Values from experiment

PbBi4Te4S3 (P-3m1, Z = 1, powder X-ray diffraction) | measured | cell volume 360 Å³
Dy2Al3Si2 (C2/m, Z = 2, diffraction) | measured | cell volume 262.9 Å³
CdIn2O4 (alloy, Fd-3m, Z = 8, combined neutron and X-ray Rietveld refinement) | measured | cell volume 769.9 Å³
BH2N (P43212, Z = 12, diffraction) | measured | cell volume 486.8 Å³
H3C2O (P-1, 48 atoms per cell, diffraction) | measured | cell volume 450.4 Å³
Ba2Cu7As6O24 (P-1, Z = 1, diffraction) | measured | cell volume 499.9 Å³
YCo5 (P6/mmm, 6 atoms per cell) | measured | cell volume 83.96 Å³
Na2SbSO4F3 (Cmce, 88 atoms per cell, diffraction) | measured | cell volume 1195 Å³
LaO (Fm-3m, 8 atoms per cell, polycrystal, 295 K, synchrotron powder XRD) | measured | cell volume 136.2 Å³
VCo2Sn (Fm-3m, 16 atoms per cell, diffraction) | measured | cell volume 215.4 Å³
Ta3Ge (high-temperature, Fe3P type, I-4, Z = 8) | measured | cell volume 553.8 Å³
Sr2TiO4 (I4/mmm, Z = 2, powder diffraction) | measured | cell volume 190 Å³